Simulation summary

Compound	Space group	Case	Functional	Result	experiment
triclinic O7 P2 Zn2	P-1	-	DFT (r2SCAN)	electron mass (at 10° from [110]) 0.41 m_e; electron mass (at 11° from [101]) 0.44 m_e; electron mass (at 11° from [1−1−1]) 0.49 m_e	-
CrMnRuGe	F-43m	99Ru Mössbauer spectrum	DFT (r2SCAN)	isomer shift against Ru metal (Ru) -0.42 mm/s; quadrupole coupling (Ru) 0.00 mm/s	-
BaNiO3-type BaTiS3	-	-	DFT (r2SCAN)	bulk modulus 49 GPa	bulk modulus = 55.4 GPa (powder, synchrotron XRD in a diamond anvil cell)
Sr5MnFe4O10	Fmmm	-	r2SCAN+U	mean Bader basin volume (Sr) 15.7 Å³; mean Bader basin volume (Mn) 13.0 Å³; mean Bader basin volume (Fe) 12.7 Å³; mean Bader basin volume (O) 13.5 Å³	-
Fm-3m Pt(110) on P63/mmc AgAlO2(10-10)	-	-	r2SCAN+rVV10	shortest distance across 2.11 Å; interface dipole 0.575 eV	-
tetragonal Cu2 Fe3 O8 Se2 Sr4	I4/mmm	-	DFT (r2SCAN)	elastic constant (C11) 159 GPa; elastic constant (C12) 96.7 GPa; elastic constant (C13) 48.7 GPa; elastic constant (C33) 106 GPa; elastic constant (C44) 49.8 GPa; elastic constant (C66) 78.2 GPa	-
rock-salt ZnO	Fm-3m	-0.5% uniaxial strain along [111]	r2SCAN+D4	energy relative to the unstrained cell 0.186 meV/atom; uniaxial stress, positive in tension -1.234 GPa	-
Ca2SrZr2O7	I4/mmm	-	r2SCAN+D3(BJ)	formation energy -3.47 eV/atom	-
RhCu5Zn6	Cmmm	-	DFT (r2SCAN)	elastic constant (C11) 182 GPa; elastic constant (C12) 108 GPa; elastic constant (C13) 137 GPa; elastic constant (C22) 182 GPa; elastic constant (C23) 132 GPa; elastic constant (C33) 156 GPa	-
hexagonal Cs1 O7 Sb1 Zn4	P63mc	-	DFT (r2SCAN)	electron density of states mass 0.21 m_e; effective density of conduction states at 300 K 2.3e+18 per cm³; distance to the next conduction band 1.82 eV; hole mass 3.3 m_e; hole density of states mass 9.0 m_e; effective density of valence states at 300 K 6.8e+20 per cm³	-
tetragonal Nb1 Rh3 Ti2	P4/mmm	-	DFT (PBEsol)	formation energy -0.65 eV/atom	-
monoclinic Ca2 O5 W1	C2	-	DFT (r2SCAN)	bulk over shear modulus 2.72; longitudinal sound speed 5.17 km/s; transverse sound speed 2.57 km/s; mean sound speed 2.88 km/s; Debye temperature 348 K; minimum lattice thermal conductivity 0.94 W/(m K)	-